Task: estimate the r2SCAN+rVV10 result for tetragonal SrRbAs (P4/nmm, No. 129).
Answer: formation enthalpy -1.0 eV atom⁻¹

Q: What does r2SCAN+rVV10 give for orthorhombic Bi2Pt5MgCs (001) (Amm2, No. 38) (alternate slab termination)?
A: The E_surf is 0.5 J/m².

Task: estimate the DFT-r2SCAN result for trigonal yttrium oxyfluoride.
Answer: atomic volume 13 A^3/atom
In experiments on it, the volume is 13.10 Å³/atom (diffraction).

Task: estimate the DFT-HSE06 result for tetragonal CuHoAs2 (P4/nmm, No. 129) (remark: 4f levels left out).
Answer: calculated band gap Eg 0.0 eV

Task: estimate the PET-MAD, harmonic, on a structure that the potential relaxed and DFT didn't result for tetragonal Sn2Ru4La (I4/mcm, No. 140) (element: Sn).
Answer: rms displacement of Sn along one axis at 298 K from a machine-learned potential 0.094 Å

Task: estimate the DFT (LDA) result for tetragonal Re2Nb (I4/mmm, No. 139).
Answer: atomic volume 15 A^3/atom

Q: What does DFT-PBE give for zircon-type yttrium orthophosphate?
A: The calculated smallest valence-to-conduction band gap at the same k-point is 5.942 eV.
When it is measured, the band gap is 8.1 eV.

Task: estimate the optB86b-vdW result for ZrNbSe4 (P2/m).
Answer: formation enthalpy -1.1 eV atom⁻¹

Q: What does r2SCAN+rVV10 give for Tl2S (R-3m)?
A: The formation enthalpy is -0.4 eV atom⁻¹.
As measured, Tl2S (R-3) has a formation enthalpy of -22.7 kcal/mol (298 K).

Q: What does DFT-r2SCAN give for hexagonal Os2Co3Si (P6_3/mmc, No. 194)?
A: The net magnetization is 0.0 μB per atom.

Q: What does DFT-PBEsol give for a (010) slab of orthorhombic dicobalt germanide (Co2Ge) (Pnma, No. 62) (film thickness 7.6 Å)?
A: The D(E) averaged from about 0.2 eV below to about 0.2 eV above EF is 1.108 states/eV per atom, the spin polarisation in the vicinity of the Fermi level is -52.26 % and the max. atomic spin moment ms is 1.307 Bohr magnetons.

Q: What does r2SCAN+D4 give for PH5Cl4 (C2/m)?
A: The net magnetization is 0.0 μB per atom.

Task: estimate the CHGNet 0.3.0+D3(BJ) (machine-learned potential) result for a 2D sheet of rhombohedral antimony tritelluride (Sb2Te3) (R-3m, No. 166) (2 layers thick).
Answer: cleavage energy 0.4 J/m²

Q: What does DFT-PBEsol give for cubic TaCaN2 (Fd-3m, No. 227) (wavelength: 555, thickness: 200)?
A: The polarization-dependent reflectance difference (555 nm) is 0 points.

Q: What does DFT-HSE06 give for monoclinic K2CSe3 (C2/c, No. 15)?
A: The calculated smallest direct gap is 2.19 eV.

Task: estimate the DFT-HSE06 result for neutral antisite antimony on the aluminum sublattice (Sb(Al)) in tetragonal Al2InSb3 (I-4m2, No. 119) (supercell size: 30 atoms).
Answer: calculated gap between the highest occupied and lowest unoccupied levels 0.839 eV

Task: estimate the r2SCAN+U result for orthorhombic Sr4Fe2O9C (Fmm2, No. 42).
Answer: calculated smallest direct gap 2.85 eV

Task: estimate the r2SCAN+rVV10 result for Cs2ReSe4 (Pnma).
Answer: atomic volume 35 A^3/atom

Task: estimate the r2SCAN+D3(BJ) result for trigonal GeSSe (P3m1, No. 156) (ε_[0001] = -1.5%, uniaxial).
Answer: average transverse strain 0.120 %

Q: What does SCAN give for tetragonal ZnBeS2 (P-4m2, No. 115) (ε_[001] = -1.2%, uniaxial)?
A: The atomic volume is 17 A^3/atom.

Q: What does SCAN give for cubic Tl3Lu (Pm-3m, No. 221) (remark: doubtful)?
A: The D(E) averaged from about 0.2 eV below to about 0.2 eV above EF is 0.434 states/eV per atom and the average band velocity magnitude at EF is 7.382 10⁵ m/s.

Task: estimate the PET-OMat-S (machine-learned potential) result for tetragonal AgZr2 (I4/mmm, No. 139) ((001) biaxial strain, ε = +1.5%).
Answer: lowest zone-center optical phonon frequency (negative if imaginary) 107.5 1/cm

Task: estimate the DFT-r2SCAN result for Li4Zn3Ga (P-4m2).
Answer: lowest of the three principal plasma energies 6.39 eV, solar absorptance αs (flat surface) 21 %, −Re(ε)/Im(ε) at a wavelength of 800 nm 3.95, reflectance R at λ = 800 nm 91 %, T_vis (daylight, 10 nm thick film) 67 % and polarization-dependent reflectance difference (800 nm) 3 points

Q: What does PET-MAD-S 1.6 (machine-learned potential) give for rhombohedral Al4P3Sb (R3m, No. 160)?
A: The atomic volume is 23 A^3/atom.